With r2SCAN, we obtain for Ir3Rh [Pm-3m] (remark: without LO-TO splitting) a highest optical phonon frequency at Γ of 210 cm⁻¹.
With r2SCAN+U, we obtain for FeAu3O6 [C2/m] (at 600 K) a κph ∥ a of 7.8 W/(m·K), a lattice contribution to the b-axis thermal conductivity of 8.9 W/(m·K) and a κL along c of 6.2 W/(m·K).
Calculations on SnBa3Br2 [#71] with r2SCAN+rVV10 yield a Vzz(Sn) of -4.17 ×10²¹ V/m², an asymmetry parameter η of the Sn EFG tensor of 0.61, a Vzz(Br) of 2.31 ×10²¹ V/m², an asymmetry parameter η of the Br EFG tensor of 0.58, an abs(CQ) for Br of 17.2 MHz and a max. NQR freq. (Br) of 9.10 MHz.
With PBEsol, we obtain for MgHfZn [P4/nmm] an E_f of -0.10 eV/atom.
With PBEsol, we obtain for FeV3 [#223] a shear modulus of 104 GPa and a modulus of elasticity of 272 GPa.
With r2SCAN with spin–orbit coupling, we obtain for La2SiBr2 [#164] a band gap Eg including spin-orbit coupling (r2SCAN) of 0.47 eV.
Calculations on the Cmce Bi2TeO6 (010)/I4/mmm Sr3Ti2O7 (001) interface with r2SCAN+rVV10 yield a work of separation (WoS) of 1.62 J m⁻², a shortest interatomic distance across the interface of 2.18 Å and an interfacial dipole energy of 3.21 eV.
Calculations on PbC4NH5S2 [#2] with r2SCAN yield a Vzz(N) of -7.43 ×10²¹ V/m², an asymmetry parameter η of the N EFG tensor of 0.27, an abs(CQ) for N of 3.67 MHz, a max. NQR freq. (N) of 3.00 MHz, a Vzz(Pb) of -30.9 ×10²¹ V/m² and an asymmetry parameter η of the Pb EFG tensor of 0.08.
Calculations on ScCuTe2 [#12] (T/K = 300) with r2SCAN+rVV10 yield an intragranular κ_lat along the a axis (grain size 100 nm) of 1.4 W/(m·K), a κL along b in a single 100 nm grain of 2.1 W/(m·K) and a c-axis lattice thermal conductivity of a single 100 nm grain of 1.4 W/(m·K).
With r2SCAN+rVV10, we obtain for the P-3m1 MgCl2 (0001)/Cmc21 HfGeTe4 (010) interface a work of separation (WoS) of 0.118 J m⁻², a shortest interatomic distance across the interface of 3.49 Å and an interfacial dipole energy of -0.0250 eV.
Calculations on MoInO4 [#65] with r2SCAN (remark: the magnetic order is undecided) yield a net magnetic moment μ of 0.17 μB per atom.
Calculations on AgRuF6 [R-3] with r2SCAN shifted to the HSE06 gap yield a theoretical absorption threshold measured from the band-gap energy of 0.00 eV, a direct optical absorption onset E_onset at 10 μm⁻¹ of 2.07 eV, a direct absorption coefficient at 589 nm of 22 per μm and a theoretical maximum power conversion efficiency of a 0.5 μm thick solar cell from direct absorption of 19.4 %.
With r2SCAN, we obtain for PtMo3V4 [#123] an elastic stiffness constant C11 of 364 GPa, an elastic stiffness constant C12 of 209 GPa, an elastic stiffness constant C13 of 159 GPa, an elastic stiffness constant C33 of 412 GPa, an elastic stiffness constant C44 of 72.6 GPa and an elastic stiffness constant C66 of 139 GPa.
Calculations on Ga2Ba6NF [#225] with r2SCAN+rVV10 yield a site-projected magnetic moment of Ga of 0.38 μ_B.
Calculations on a neutral Cd monovacancy (V_{Cd}) in CdCaPH [#186] (cell size N_atoms = 32) with PBEsol (remark: doubtful: the moment doesn't fit the electron count, so bands are partly filled on this k-mesh) yield a total spin moment per cell of 0.714 μ_B and a maximum local spin moment of 0.142 μ_B.
Calculations on neutral antisite Sc on the Sn sublattice (Sc_{Sn}) in SnPtRuSc [#119] (cell size N_atoms = 32) with r2SCAN yield a D(E) averaged from about 0.4 eV below to about 0.4 eV above EF of 0.287 states/eV per atom.
Calculations on the dilute limit of Al doping in moncheite (platinum ditelluride) with r2SCAN+rVV10 (remark: it replaces Pt; with a chemical potential of -1.28 eV for the replaced atom) yield a heat of solution ΔH_sol from the pure element of -1.33 eV.
With HSE06 with spin-orbit coupling where it matters, at 300 K, we obtain for In3ScS6 [#146] a m*_DOS,h (HSE06) of 2.75 m_0.
With r2SCAN, we obtain for InGa2AlAs4 [I-42m] a lowest optical-branch frequency at the BZ center (negative for an imaginary mode) of 73.39 cm⁻¹.
Calculations on Ir2Si [#62] with r2SCAN yield a bulk modulus B of 303 GPa.
Calculations on GaBiO3 [#14] with r2SCAN yield a bulk modulus B of 54 GPa.
Calculations on NiB4O7 [#63] with r2SCAN+U yield a Ni RMS displacement per axis at 0 K of 0.037 Å, a B RMS displacement per axis at 0 K of 0.048 Å and an O RMS displacement per axis at 0 K of 0.047 Å.
Calculations on η-Hf3N2 [R-3m] with r2SCAN yield a volume of 13.9 Å^3/atom.
With r2SCAN, we obtain for gallium tantalate [#30] (T/K = 300) a phonon thermal conductivity (κph) of 6.7 W/(m·K), a kL (no isotope scattering) of 6.7 W/(m·K), a κ_lat (grain size 100 nm) of 4.4 W/(m·K), a thermal diffusivity α (lattice only) of 2.3 mm²/s, a volumetric heat capacity at constant volume of 2.89 MJ/(m³ K) and a heat-capacity-weighted relative anharmonic linewidth (% of phonon frequency) of 2.5.
With r2SCAN, we obtain for YCaSbO [#129] (remark: metallic, and in good metals electrons carry most of the heat) a Pugh's ductility index (B/G) of 2.00, a compressional wave velocity of 4.96 km s⁻¹, a shear sound velocity of 2.72 km s⁻¹, an average elastic wave velocity vm of 3.03 km s⁻¹, a Debye characteristic temperature of 320 K and a lower limit of lattice thermal conductivity of 0.73 W/(m·K).
With MS2, we obtain for antimony(III) fluoride [#40] a theoretical band-gap energy of 4.66 eV. Experiment gives it an optical gap of 4.3 eV (UV-vis-NIR absorption edge).
Calculations on molybdenum(V) oxide [#66] with r2SCAN+U yield a shear modulus of 22 GPa and a modulus of elasticity of 58 GPa.
Calculations on TlSe-type In0.5Ga0.5Te with HSE06 yield a volume of 30.7 Å^3/atom.
With r2SCAN+rVV10, we obtain for CdAs2 [P21/c] a Pugh's ductility index (B/G) of 2.49, a compressional wave velocity of 3.79 km s⁻¹, a shear sound velocity of 1.94 km s⁻¹, an average elastic wave velocity vm of 2.17 km s⁻¹, a Debye characteristic temperature of 215 K and a lower limit of lattice thermal conductivity of 0.47 W/(m·K).
With HSE06, we obtain for Ba3P2S8 [P-3m1] a volume of 26.0 Å^3/atom.
With r2SCAN, we obtain for Ag3LaBa [#63] an E_f of -0.26 eV/atom.
Calculations on terbium oxytelluride [#139] with HSE06 yield a Seebeck coefficient S (undoped, DOS scattering, 900 K) of 466 μV/K.